Calculated properties

| crystal | symmetry | case | functional | remark | result | experiment |
|---|---|---|---|---|---|---|
| Ti2HfC3 | I4/mmm | - | DFT (r2SCAN) | doubtful | intraband plasma energy for polarisation parallel to the c axis 3.505 eV | - |
| SrAl2Ge2 | P-3m1 | lattice fixed to that of CaAl2Ge2 | DFT-PBEsol | doubtful | intraband plasma energy for polarisation parallel to the c axis 1.714 eV; ρ_0λ along c 76.08 10⁻¹⁶ Ω m² | - |
| WC-type niobium nitride | - | - | DFT-PBEsol | doubtful | intraband plasma energy for polarisation parallel to the c axis 1.401 eV | NbN (Fm-3m): plasma energy = 7.17 eV (film, 295 K, Drude-Lorentz fit to published optical spectra) |
| α-tantalum hemicarbide | - | at 6 gigapascals | DFT-PBEsol | doubtful | intraband plasma energy for polarisation parallel to the c axis 3.890 eV | - |